Simulation summary

Crystal	Space group	Case	Method	Result	measured
YAlN2	P3m1	+2% biaxial strain in the (0001) plane	DFT (PBEsol)	lattice constant a 3.529 Å; lattice constant c 5.311 Å; density 4.172 g/cm³; mean distance to the nearest neighbour 1.986 Å; shortest distance from Y to its first shell of neighbours 2.148 Å; longest distance from Y to its first shell of neighbours 2.332 Å	-
AlIn₂N₃	P3̄m1	+2.4% [0001] uniaxial strain	DFT (PBEsol)	lattice constant a 3.134 Å; lattice constant c 7.986 Å; density 7.299 g/cm³; mean distance to the nearest neighbour 2.211 Å; shortest distance from N to its first shell of neighbours 2.128 Å; longest distance from N to its first shell of neighbours 2.327 Å	-
gamma-TiAl	P4/mmm	-	DFT (PBEsol)	lattice constant a 2.797 Å; lattice constant c 4.031 Å; density 3.942 g/cm³; mean distance to the nearest neighbour 2.797 Å	TiAl (L1_0, P4/mmm): density = 3.89 g/cm³; TiAl (tetragonal P4/mmm): a = 2.826, c = 4.074 Å (phase in multiphase Dy-doped Ti-Al alloy, XRD Rietveld refinement)
As₂Ga₄P₃Sb	Cm	(001) in-plane biaxial strain of +1%	DFT (PBEsol)	lattice constant a 12.87 Å; lattice constant b 3.988 Å; lattice constant c 10.31 Å; density 4.656 g/cm³; mean distance to the nearest neighbour 2.415 Å; shortest distance from Ga to its first shell of neighbours 2.357 Å	-
C₃MoNbW	P3m1	N-for-C substitution (N_C) (next to 3 Mo and 3 Nb), substituted fraction x = 1/12	DFT (PBE)	lattice constant a 2.953 Å; lattice constant c 8.569 Å; mean distance from the doped site to its 6 nearest neighbours 2.229 Å; change in volume per atom -0.464 %	-
CY₂	R3̄m	-	DFT (PBEsol)	lattice constant a 3.562 Å; lattice constant c 18.27 Å; density 4.710 g/cm³; mean distance to the nearest neighbour 2.453 Å	a = 3.617, c = 17.96 Å (anti-CdCl2 type)
As₂BGa	R3m	-	DFT (r2SCAN)	lattice constant a 3.695 Å; lattice constant c 18.39 Å	-
rock-salt CsH	Fm-3m	-	DFT (PBEsol)	lattice constant a 6.262 Å; density 3.623 g/cm³; mean distance to the nearest neighbour 3.131 Å; mean distance from Cs to its 6 nearest neighbours 3.131 Å	a = 6.38 Å (NaCl type (B1)), density = 3.42 g/cm³ (cubic, 298 K)
Ge₃Ni₂Pt₂Si	Pm	-	DFT (r2SCAN)	lattice constant a 5.455 Å; lattice constant b 3.559 Å; lattice constant c 5.999 Å; density 10.74 g/cm³; mean distance to the nearest neighbour 2.368 Å; β of the conventional cell 90.16 °	-
CoNi₃Si₄	R3	Pt-for-Co substitution (Pt_Co), substituted fraction x = 1/4	DFT (PBE)	lattice constant a 6.405 Å; lattice constant c 7.805 Å; mean distance from the doped site to its 7 nearest neighbours 2.524 Å; change in volume per atom 2.400 %	-
InSb-I	-	-	DFT (PBEsol)	lattice constant a 6.523 Å; density 5.661 g/cm³; mean distance to the nearest neighbour 2.825 Å; mean distance from Sb to its 4 nearest neighbours 2.825 Å	a = 6.48 Å (300 K), density = 5.78 g/cm³ (300 K)
cubic perovskite CdCsF₃	Pm3̄m	-	DFT (r2SCAN)	lattice constant a 4.487 Å; density 5.555 g/cm³; mean distance to the nearest neighbour 2.430 Å; shortest distance from F to its first shell of neighbours 2.244 Å; longest distance from F to its first shell of neighbours 2.244 Å	a = 4.467 Å (cubic perovskite, 300 K, synchrotron powder x-ray diffraction), density = 5.639 g/cm³ (perovskite (cubic), 298 K, X-ray)
rocksalt BaSe	Fm3̄m	-	DFT (PBEsol)	lattice constant a 6.550 Å; density 5.112 g/cm³; mean distance to the nearest neighbour 3.275 Å; mean distance from Ba to its 6 nearest neighbours 3.275 Å	a = 6.61 Å (rock salt, X-ray diffraction), density = 5.02 g/cm³ (cubic, 298 K)
epsilon-FeSi	P213	-	DFT (PBEsol)	lattice constant a 4.406 Å; density 6.518 g/cm³; mean distance to the nearest neighbour 2.260 Å; shortest distance from Fe to its first shell of neighbours 2.260 Å; longest distance from Fe to its first shell of neighbours 2.702 Å	a = 4.49 Å (cubic), density = 5.95 g/cm³ (fersilicite)
In2Al2AsP2Sb	Pm	-	DFT (PBEsol)	lattice constant a 7.204 Å; lattice constant b 4.169 Å; lattice constant c 7.218 Å; density 4.409 g/cm³; mean distance to the nearest neighbour 2.479 Å; β of the conventional cell 109.6 °	-
RuY₃	Pnma	(001) in-plane biaxial strain of -1%	DFT (PBEsol)	lattice constant a 7.156 Å; lattice constant b 8.979 Å; lattice constant c 6.311 Å; density 6.024 g/cm³; mean distance to the nearest neighbour 2.740 Å; shortest distance from Y to its first shell of neighbours 2.679 Å	RuY3 (Pnma): a = 7.325, b = 9.256, c = 6.337 Å (single crystal, single-crystal X-ray diffraction, on the paper's own axes)
C54 Si₂Ti	Fddd	under 2 GPa	DFT (PBEsol)	lattice constant a 4.737 Å; lattice constant b 8.137 Å; lattice constant c 8.477 Å; density 4.230 g/cm³; mean distance to the nearest neighbour 2.514 Å; shortest distance from Ti to its first shell of neighbours 2.527 Å	Si2Ti (Fddd): a = 4.8, b = 8.268, c = 8.552 Å (diffraction, on the paper's own axes); Si2Ti (orthorhombic, Fddd) at ambient pressure: density = 4.13 g/cm³ (X-ray density)
Mo₅NbPt₂	P4̄m2	-	DFT (r2SCAN)	lattice constant a 5.007 Å; lattice constant c 5.034 Å; density 12.67 g/cm³; mean distance to the nearest neighbour 2.575 Å	-
Al₂CuTa	I4/mmm	-	DFT (PBE)	lattice constant a 3.814 Å; lattice constant c 8.600 Å; density 7.923 g/cm³; mean distance to the nearest neighbour 2.697 Å; shortest distance from Cu to its first shell of neighbours 2.697 Å; longest distance from Cu to its first shell of neighbours 2.874 Å	-
cubic BiK₃	-	under 0.5 GPa	DFT (r2SCAN)	lattice constant a 8.508 Å; density 3.519 g/cm³; mean distance to the nearest neighbour 3.684 Å; shortest distance from K to its first shell of neighbours 3.684 Å; longest distance from K to its first shell of neighbours 3.684 Å; change in volume -3.382 %	BiK3 (Fm-3m) at ambient pressure: a = 8.805 Å (powder X-ray diffraction); BiK3 (hexagonal, P63/mmc) at ambient pressure: density = 2.98 g/cm³ (calculated (X-ray) density)
Ba2LaTaO6	R-3	-	DFT (PBEsol)	lattice constant a 6.123 Å; lattice constant c 14.66 Å; density 7.229 g/cm³; mean distance to the nearest neighbour 2.173 Å	-
WMo3	P4/mmm	-	DFT (PBEsol)	lattice constant a 3.137 Å; lattice constant c 6.274 Å; density 12.69 g/cm³; mean distance to the nearest neighbour 2.715 Å	-
Li2CaGeO4	I-42m	+3% biaxial strain in the (001) plane	DFT (PBEsol)	lattice constant a 5.273 Å; lattice constant c 6.328 Å; density 3.597 g/cm³; mean distance to the nearest neighbour 1.918 Å; shortest distance from O to its first shell of neighbours 1.779 Å; longest distance from O to its first shell of neighbours 1.994 Å	unstrained Li2CaGeO4 (I-42m): a = 5.141, c = 6.595 Å (diffraction)
famatinite Cu₃S₄Sb	I4̄2m	-	DFT (PBEsol)	lattice constant a 5.339 Å; lattice constant c 10.63 Å; density 4.827 g/cm³; mean distance to the nearest neighbour 2.286 Å; shortest distance from Cu to its first shell of neighbours 2.260 Å; longest distance from Cu to its first shell of neighbours 2.263 Å	a = 5.38 Å (X-ray powder photographs), density = 4.687 g/cm³ (famatinite, 299 K, X-ray density)
N₂SiZn	P3m1	(0001) in-plane biaxial strain of -2%	DFT (PBEsol)	lattice constant a 2.980 Å; lattice constant c 5.254 Å; density 4.993 g/cm³; mean distance to the nearest neighbour 1.766 Å; shortest distance from Zn to its first shell of neighbours 1.926 Å; longest distance from Zn to its first shell of neighbours 2.069 Å	-
CN₂Ti₂V	I4mm	-	DFT (PBEsol)	lattice constant a 2.959 Å; lattice constant c 12.59 Å; density 5.628 g/cm³; mean distance to the nearest neighbour 2.060 Å	-
hexagonal Na₃P	P6₃/mmc	(0001) in-plane biaxial strain of +1%	DFT (PBEsol)	lattice constant a 4.965 Å; lattice constant c 8.733 Å; density 1.781 g/cm³; mean distance to the nearest neighbour 2.870 Å; shortest distance from Na to its first shell of neighbours 2.866 Å; longest distance from Na to its first shell of neighbours 3.231 Å	unstrained Na3P (Na3As type, P63/mmc): a = 4.98, c = 8.797 Å, density = 1.74 g/cm³ (298 K)
LiBaF3	Pm-3m	-	DFT (PBEsol)	lattice constant a 3.955 Å; density 5.403 g/cm³; mean distance to the nearest neighbour 2.141 Å; shortest distance from F to its first shell of neighbours 1.977 Å; longest distance from F to its first shell of neighbours 1.977 Å	a = 3.995 Å (perovskite), density = 5.24 g/cm³ (single crystal)
PdRuSi₄	R3̄m	Ge-for-Si substitution (Ge_Si) (10-fold site), substituted fraction x = 1/16	DFT (PBE)	lattice constant a 4.060 Å; lattice constant c 19.98 Å; mean distance from the doped site to its 10 nearest neighbours 2.732 Å; change in volume per atom 0.962 %	-
hcp Os	-	(0001) in-plane biaxial strain of +0.8%	DFT (PBEsol)	lattice constant a 2.750 Å; lattice constant c 4.292 Å; density 22.48 g/cm³; mean distance to the nearest neighbour 2.669 Å; shortest distance from Os to its first shell of neighbours 2.669 Å; longest distance from Os to its first shell of neighbours 2.750 Å	unstrained Os (hcp, P63/mmc): a = 2.734, c = 4.32 Å, density = 22.6 g/cm³ (293 K)
spinel CdS₄Y₂	Fd3̄m	-	DFT (r2SCAN)	lattice constant a 11.25 Å; density 3.905 g/cm³; mean distance to the nearest neighbour 2.617 Å; shortest distance from Cd to its first shell of neighbours 2.569 Å; longest distance from Cd to its first shell of neighbours 2.569 Å	a = 11.216 Å (experimental value from ICSD), density = 3.94 g/cm³ (spinel, calculated from X-ray cell)
rock-salt ScAs	Fm-3m	-	DFT (PBEsol)	lattice constant a 5.411 Å; density 5.027 g/cm³; mean distance to the nearest neighbour 2.705 Å; shortest distance from As to its first shell of neighbours 2.705 Å; longest distance from As to its first shell of neighbours 2.705 Å	a = 5.487 Å (NaCl type)